According to GGA-PBEsol, In2AlP3 (I-4m2) has a mean atomic volume of 23.6 Å³ per atom.
According to DFT-LDA, CuIr (P4/mmm) has a mean atomic volume of 12.6 Å³ per atom.
At the GGA-PBEsol level, CaMgCd (P4/nmm) shows a mean atomic volume of 26.7 Å³ per atom.
At the r2SCAN meta-GGA level, ThIrZn (Pnma) shows a mean atomic volume of 20.3 Å³ per atom.
According to r²SCAN+rVV10, α-quartz GeO₂ (P3₁21) has a mean atomic volume of 13.2 Å³ per atom. As measured, GeO2 (P3121) has a volume of 13.53 Å³/atom (diffraction).
According to AM05, YGa₂ (P6/mmm) (+1.2% equibiaxial strain in (0001)) has a mean atomic volume of 20.3 Å³ per atom. Measurements on unstrained YGa2 (P6/mmm) find a volume of 21.05 Å³/atom (diffraction).
At the r²SCAN+rVV10 level, InAl2P3 (Imm2) shows a mean atomic volume of 21.9 Å³ per atom.
According to r²SCAN+rVV10, RbCoP (P4/nmm) has a mean atomic volume of 26.3 Å³ per atom.
At the GFN1-xTB (tight binding) level, ordered GaP₀.₅As₀.₅ (R-3m) shows a mean atomic volume of 19.0 Å³ per atom.
According to r²SCAN+rVV10, NaLaVO₄ (P4/nmm) has a mean atomic volume of 12.7 Å³ per atom.
According to GGA-PBE, Y₂MgAs₂ (P4/mbm) has a mean atomic volume of 22.7 Å³ per atom.
According to GGA-PBE, WC-type ZrTe (uniaxial strain ∥ [0001]: -2.4%) has a mean atomic volume of 24.0 Å³ per atom. Experiment gives unstrained ZrTe (P-6m2) a volume of 23.63 Å³/atom (diffraction).
At the r2SCAN meta-GGA level, Sr₃Be₂O₅ (P2₁/c) shows a mean atomic volume of 13.9 Å³ per atom.
At the r2SCAN meta-GGA level, Al(OH)F₂ (C2/m) shows a mean atomic volume of 10.9 Å³ per atom.
According to SCAN, BaSe₃ (P-42₁m) has a mean atomic volume of 29.0 Å³ per atom. In the lab, BaSe3 (P-421m) shows a volume of 28.15 Å³/atom (diffraction).
According to r2SCAN meta-GGA, LiAcRh₄ (P-6m2) has a mean atomic volume of 17.5 Å³ per atom.
At the r²SCAN+rVV10 level, K₂Sb (R-3m) shows a mean atomic volume of 39.6 Å³ per atom.
According to r2SCAN meta-GGA, La₃MgAlSe₇ (P6₃) has a mean atomic volume of 26.3 Å³ per atom.
According to GGA-PBEsol, La2TaON3 (I4mm) has a mean atomic volume of 14.6 Å³ per atom.
According to r2SCAN meta-GGA, CeNF (F-43m) has a mean atomic volume of 14.2 Å³ per atom.
At the r2SCAN meta-GGA level, BaSbO₃Br (R-3) shows a mean atomic volume of 21.6 Å³ per atom.
According to GGA-PBE, Ir₂Pt₃Al₂P (P-42m) has a mean atomic volume of 14.9 Å³ per atom.
At the r²SCAN+U level, MnCr₂O₆ (P-1) shows a mean atomic volume of 9.4 Å³ per atom.
According to r2SCAN meta-GGA, TlAs (P2₁/m) has a mean atomic volume of 28.9 Å³ per atom.